DFT results

crystal & symmetry & case & method & remark & calculated band gap E$_g$ [eV] & experimental value \\
\hline
Ba2SbI & R-3m & - & HSE06 & - & 1.53 & - \\
BaCdPo$_2$ & Pnma & - & HSE06+D3 & - & 1.07 & - \\
LaCoAl4 & Pmma & - & r2SCAN & - & 0.00 & - \\
Cs2Ag2TiS4 & P42/mcm & on the r2SCAN+rVV10 structure & GLLB-SC & - & 2.81 & band gap = 2.44 eV (optical absorption) \\
SnGe$_3$O$_4$ & P1 & +2.25% biaxial strain in the (001) plane & TASK & - & 2.48 & - \\
Al8GaInAs4P6 & Pm & under biaxial strain of -0.75% in the (001) plane & evGW@r2SCAN & - & 2.04 & - \\
MgMnNi4Au2N2 & I4/mmm & - & HSE03 & not the ground state & 0.00 & - \\
La$_2$Ti$_2$O$_7$ & P2$_1$ & on the r2SCAN structure & LC-ωPBE & - & 9.88 & band gap = 4.05 eV (layered perovskite, powder, UV-Vis diffuse reflectance) \\
LaIn2S4 & Cmcm & - & HSE06 & - & 0.00 & - \\
YScZnIn & P4$_2$/mmc & - & HSE06 & - & 0.00 & - \\
BaIr2Zn5 & Immm & - & r2SCAN & - & 0.00 & - \\
GdSH & P4/nmm & at 4 GPa & WC & - & 0.00 & - \\
Pb$_2$P$_2$S$_6$ & P2$_1$/c & - & HSE06 & - & 2.99 & band gap = 2.6 eV \\
HfZr$_2$PtSe$_8$ & P2/m & - & GW (G₀W₀@PBEsol) & - & 0.89 & - \\
KLiPaCl$_6$ & P-31c & - & HSE06 & - & 3.47 & - \\
K2Er4Cu4S9 & C2/m & - & HSE06 & 4f levels left out & 1.86 & - \\
Co$_2$TiO$_4$ & Imma & - & HSE06 & - & 2.11 & - \\
ZnWO$_4$ & P2/c & - & HISS & - & 5.34 & - \\
Sr3Pd2Sn3 & C2/m & - & r2SCAN & - & 0.00 & - \\
ZrTaN & P4/nmm & - & r2SCAN & - & 0.00 & - \\
Al3LuSc2O9 & P3m1 & - & HSE06 & - & 3.71 & - \\
Sr$_2$Sb$_2$O$_4$BrCl & Pm & 1 + 1 superlattice & r2SCAN & - & 3.75 & - \\
CoBe4Al & F-43m & - & r2SCAN & - & 0.56 & - \\
AlNpF$_6$ & Fm-3m & - & r2SCAN & - & 1.80 & - \\